Computed values

1. BeO (P42/mnm), -1% uniaxial strain along [110]: WC calculated smallest direct gap 7.322 eV [measured: unstrained BeO (wurtzite, P63mc): band gap 10.6 eV]
2. SrMnTeO6 (P312): r2SCAN+U and HSE06 (remark: signs depend on the cell's orientation) piezoelectric strain coefficient (d14) -3.2 pC/N, piezoelectric strain coefficient (d22) -2.5 pC/N
3. C49 titanium disilicide (Cmcm, orthorhombic), (131) surface: DFT-r2SCAN surface energy 1.64 J/m²
4. YAP (yttrium monoaluminate), antisite aluminum on the yttrium sublattice (Al_{Y}): r2SCAN with HSE06 band edges unpaired electrons (charge +2) 0.00, unpaired electrons (charge +1) 1, unpaired electrons (charge 0) 0.00, unpaired electrons (charge -1) 1, unpaired electrons (charge -2) 0.00